Simulation summary

| Crystal | Space group | System | measured | Functional | Remark | Result |
|---|---|---|---|---|---|---|
| kesterite Ag2ZnSiS4 | - | -4.5% biaxial strain in the (001) plane | unstrained Ag2ZnSiS4 (Pc): optical gap 3.28 eV (at an unstated temperature, by diffuse reflectance spectroscopy) | HSE | - | theoretical smallest direct gap 3.027 eV; energy relative to the unstrained cell 20.21 meV/atom; mean in-plane stress, positive in tension -3.360 GPa |
| CsMg4Sb3 | P4/mmm | - | - | r2SCAN+rVV10 | - | electron density of states mass 0.36 m_e; effective density of conduction states at 300 K 5.5e+18 per cm³; distance to the next conduction band 0.78 eV; hole mass 0.92 m_e; hole density of states mass 2.1 m_e; effective density of valence states at 300 K 7.9e+19 per cm³ |
| TaMnFeGe | F-43m | holes | - | r2SCAN+SOC | The undoped crystal's own electrons and holes change the coefficient by 10 μV/K or more up to 10¹⁸ per cm³ at 600 K and up to 10¹⁹ at 900 K, and the second set's often at heavier doping and lower temperature too. Those values hang on the gap, and on giving electrons and holes the same relaxation time. HSE06 gives these bands a gap of 1.21 eV | Seebeck coefficient at 300 K (doping 1e+18 per cm³) 472 μV/K; Seebeck coefficient at 300 K (doping 1e+19 per cm³) 285 μV/K; Seebeck coefficient at 300 K (doping 1e+20 per cm³) 143 μV/K; Seebeck coefficient at 300 K (doping 1e+21 per cm³) 47 μV/K |
| Ba5Ru2O9(O2) | #15 | (001)-oriented surface, terminated by a half layer of O, with Ba and O beneath, from the bulk band edges | - | HSE | - | surface ionization energy 3.89 eV |
| LiAl5Te8 | #5 | - | - | r2SCAN+rVV10 | - | density 4.46 g/cm³; energy above competing phases 4 meV/atom; cohesive energy 3.49 eV/atom |
| Ba6RhAgAu2 | #146 | - | - | r²SCAN | - | resistivity times mean free path along worst axis 66.6 ×10⁻¹⁶ Ω m² |
| Rb2Pb2(CO3)3 | #199 | - | - | r²SCAN | - | electrons per atom (filled shells, C 2p) 1.4; band centre from the valence band top (filled shells, C 2p) -6.20 eV; electrons per atom (filled shells, O 2p) 4.8; band centre from the valence band top (filled shells, O 2p) -3.42 eV |
| ScPaGe2O8 | #119 | - | - | r²SCAN | - | energy above hull 41 meV/atom; cohesive energy 6.23 eV/atom; density 6.10 g/cm³; formation energy with spin-orbit coupling -2.827 eV/atom |
| amorphous B19Co42Fe39 | - | - | - | r²SCAN | a learned potential made the glass | harmonic heat capacity (100 K) 0.226 J/(g K); harmonic heat capacity (150 K) 0.325 J/(g K); harmonic heat capacity (200 K) 0.384 J/(g K); harmonic heat capacity (250 K) 0.421 J/(g K); harmonic heat capacity (300 K) 0.445 J/(g K); harmonic heat capacity (400 K) 0.472 J/(g K) |
| Ba7PdAu4 | #8 | - | - | r²SCAN | - | elastic constant (C44) 6.6 GPa; elastic constant (C55) 8.3 GPa; elastic constant (C66) 15.6 GPa; elastic constant (C15) -1.0 GPa; elastic constant (C25) 0.2 GPa; elastic constant (C35) 1.3 GPa |
| IrGaGe2(001) slab | #63 | 11.7 Å film | - | r²SCAN | - | work function 4.56 eV |
| LiBaGaO3 | Cmcm | - | - | r²SCAN | - | electron mass (along c) 0.48 m_e; electron mass (along a) 0.52 m_e; electron mass (along b) 0.76 m_e |
| BaAl2O(BO3)2 | R32 | - | - | r²SCAN | - | strongest infrared line 1283 cm-1; strongest infrared line's intensity 5189 km/mol; total infrared intensity 9351 km/mol; highest polar longitudinal frequency 1407 cm-1 |
| Y8Pt3Te4S | #166 | - | - | r2SCAN+rVV10 | - | reflectance (450 nm) 32 %; reflectance (550 nm) 27 %; reflectance (633 nm) 20 %; reflectance (650 nm) 19 % |
| inverse perovskite Sc3InC | - | - | - | r²SCAN | - | elastic constant (C11) 227 GPa; elastic constant (C12) 42.7 GPa; elastic constant (C44) 87.3 GPa |
| YFeRhSi2 | #119 | - | - | r²SCAN | - | states at the Fermi level per eV per atom of its element (Y 4d) 0.42; states at the Fermi level per eV per atom of its element (Fe 3d) 1.04; states at the Fermi level per eV per atom of its element (Rh 4d) 0.24; states at the Fermi level per eV per atom of its element (Si 3p) 0.13 |
| ScInSe2(11-20) slab | #166 | 7.7 Å film | - | TASK | - | surface ionization energy 4.68 eV |
| CsCeHgBr6 | #149 | - | - | r2SCAN+rVV10 | - | nearest neighbours (Hg–Br) 2.83 Å; nearest neighbours (Ce–Br) 2.92 Å; nearest neighbours (Cs–Br) 3.56 Å |
| CdSbS2Cl | Pnma | interstitial H, in the growth that favours it most | - | r2SCAN with HSE06 band edges | - | formation energy with Fermi level in mid gap 1.37 eV |
| Hf2ZrSn2Se10 | #164 | +2% biaxial strain in the (0001) plane, other dimensions held | - | rev-vdW-DF2 | - | theoretical band gap 0.30 eV |
| SnC6Si | #82 | - | - | HSE12 | - | theoretical band gap 2.57 eV |
| LaYO3 | #73 | holes | - | r2SCAN+SOC | The holes are so heavy that they may hop rather than move in bands, which the calculation assumes | Seebeck coefficient at 600 K (doping 1e+18 per cm³) 800 μV/K; Seebeck coefficient at 600 K (doping 1e+19 per cm³) 602 μV/K; Seebeck coefficient at 600 K (doping 1e+20 per cm³) 404 μV/K; Seebeck coefficient at 600 K (doping 1e+21 per cm³) 210 μV/K |
| TlAt5 | #8 | - | - | r2SCAN+rVV10 | - | theoretical band gap 1.28 eV |
| Cs2AgP | #63 | - | - | r2SCAN+SOC | - | valence spin splitting 0.00 meV; valence spin splitting coefficient α 0.00 eV Å; conduction spin splitting 0.00 meV; conduction spin splitting coefficient α 0.00 eV Å |
| LaCo3CuC | #191 | - | - | r²SCAN | - | bulk modulus 153 GPa |
| BaSrRhH5 | Imm2 | +1.2% uniaxial strain along [100] | - | HSE | doubtful: the k-points may have missed a band edge, or a crossing of bands | theoretical band gap 1.01 eV |
| HfO2 | #31 | +2.25% shear strain between [100] and [010] | HfO2 (phase not stated): band gap 6.0 eV (gate dielectric) | M06-2X | - | theoretical band gap 8.52 eV |
| C14H12CdN6O2S2 | #14 | - | - | r2SCAN+rVV10 | - | energy above hull 202 meV/atom; cohesive energy 4.96 eV/atom; density 1.92 g/cm³ |
| Li3OBr antiperovskite | - | electrons in the conduction band | - | HSE06+SOC | - | Seebeck coefficient at 900 K (doping 1e+18 per cm³) -648 μV/K; Seebeck coefficient at 900 K (doping 1e+19 per cm³) -450 μV/K; Seebeck coefficient at 900 K (doping 1e+20 per cm³) -258 μV/K; Seebeck coefficient at 900 K (doping 1e+21 per cm³) -104 μV/K |
| β-Si3N4 | P63/m | C on N's site next to Si on N's site | - | HSE | the host may rearrange around C_N–Si_N(+2) | binding energy (positive if they attract) (C_N(+1) + Si_N(+1) → C_N–Si_N(+2)) 0.95 eV |
| BN | #187 | - | - | r2SCAN+rVV10 shifted to the HSE06 gap | - | onset of direct absorption at 1 per μm 5.86 eV; theoretical onset above band gap 0.20 eV; onset of direct absorption at 10 per μm 6.05 eV; direct absorption at 589 nm 0.00 per μm; efficiency of an ideal solar cell 0.5 μm thick by direct absorption 0.0 % |
| MgNi12B5 | #71 | - | - | r²SCAN | - | field gradient Vzz (Mg) -0.81 ×10²¹ V/m²; field gradient's asymmetry (Mg) 0.72; quadrupole coupling size (Mg) 3.89 MHz; highest NQR line (Mg) 1.08 MHz |